Simulation summary

Calculations on the (001) wolframite-type TaInO4 surface (O termination above O and InTa, from the bulk band edges) with HSE06 yield a surface EA of 2.98 eV.
Calculations on the (100) orthorhombic ZnSr2O3 surface in Pnma, No. 62 (O termination above Sr, from the bulk band edges) with HSE06 yield a surface EA of 1.34 eV.
Calculations on the (100) monoclinic AlSr2GeP surface in P21/m, No. 11 (SrP termination above Sr, from the bulk band edges) with r2SCAN+rVV10 yield a surface EA of 2.67 eV.
Calculations on the (101) tetragonal ZrAg2F6 surface in P42/mnm, No. 136 (AgF termination above F, from the bulk band edges) with HSE06 yield a surface EA of 3.19 eV.
Calculations on the (001) surface of BaUO4 in Pbcm (ending in BaO over O, from the bulk band edges) with HSE06 yield a surface EA of 1.12 eV.
Calculations on the (01-1) triclinic Cr2CuO6 surface in P-1, No. 2 (O termination above Cr, from the bulk band edges) with r2SCAN yield a surface EA of 6.43 eV.
With HSE06, we obtain for the (101) surface of Cu2AlBS4 in I-4 (ending in S over B, S and Al, from the bulk band edges) a surface EA of 3.37 eV.
Calculations on the (0001) surface of Ba3CrN3 in P63/m (10.8 Å film) with r2SCAN+rVV10 yield a surface EA of 1.98 eV.
Calculations on the (0001) hexagonal WS2 surface in P-6m2, No. 187 (S termination above W, S, S, W, S and S, from the bulk band edges) with HSE06 yield a surface EA of 3.84 eV. Measurements on WS2 (R3m) find a surface electron affinity of 3.62 eV (film, 1 layer, inverse photoemission with UPS).
With HSE06, we obtain for the (111) orthorhombic TiCa2O4 surface in Fddd, No. 70 (Ca termination above O, from the bulk band edges) a surface EA of -0.01 eV.
Calculations on the (31-1) monoclinic Hf3Sr2O8 surface in C2/m, No. 12 (2 O termination above Hf, from the bulk band edges) with r2SCAN yield a surface EA of 1.71 eV.
With r2SCAN+U, we obtain for the (021) orthorhombic BaFe2P2O7F2 surface in Pmmn, No. 59 (O (out of OF) termination above 2 O, F (out of OF) and P, from the bulk band edges) a surface EA of 3.21 eV.
With HSE06, we obtain for the (101) tetragonal MgP2 surface in P43212, No. 96 (Mg (out of MgP) termination above P (out of MgP) and P, from the bulk band edges) a surface EA of 3.25 eV.
Calculations on the (10-12) trigonal RhSrTeO6 surface in P-31c, No. 163 (4 O termination above RhTe, from the bulk band edges) with r2SCAN yield a surface EA of 5.47 eV.
With HSE06, we obtain for the (010) orthorhombic GeSe2 surface in Ibam, No. 72 (Se termination above Ge, from the bulk band edges) a surface EA of 4.56 eV.
With r2SCAN+SOC, we obtain for the (10-10) hexagonal HfPo surface in P63/mmc, No. 194 (6.4-Å-thick slab) a surface EA of 3.53 eV.
Calculations on the (10-1) monoclinic ordered Ba0.25Sr0.25Ca0.5Se surface in P2/m, No. 10 (Se termination above SrCa, from the bulk band edges) with HSE06 yield a surface EA of 2.43 eV.
With TASK, we obtain for a 2D slab of monoclinic GaYI4 in C2/m, No. 12 (2 ML) a surface EA of 3.17 eV.
With r2SCAN, we obtain for the (10-12) surface of SrAs2O6 in P63/mcm (ending in 2 O over As, from the bulk band edges) a surface EA of 3.53 eV.
Calculations on the (111) rocksalt PbPo surface (half a plane of Pb termination above Po, from the bulk band edges) with HSE06 yield a surface EA of 3.64 eV.
Calculations on the (001) orthorhombic MoGaMgO4 surface in Imma, No. 74 (Mg2O4 termination above Ga, from the bulk band edges) with r2SCAN+U yield a surface EA of 2.99 eV.
Calculations on the (100) surface of brannerite-type ZnV2O6 in C2/m (ending in half a plane of Zn over O, from the bulk band edges) with r2SCAN yield a surface EA of 5.05 eV.
Calculations on a (010) film of Ca2VO4 (about 14 Å thick (on the ordered crystal's own axes)) with PBEsol yield an EA of 2.01 eV.
Calculations on the (100) monoclinic Ti2BaO5 surface in C2/m, No. 12 (O termination above TiO, from the bulk band edges) with HSE06 yield a surface EA of 3.40 eV.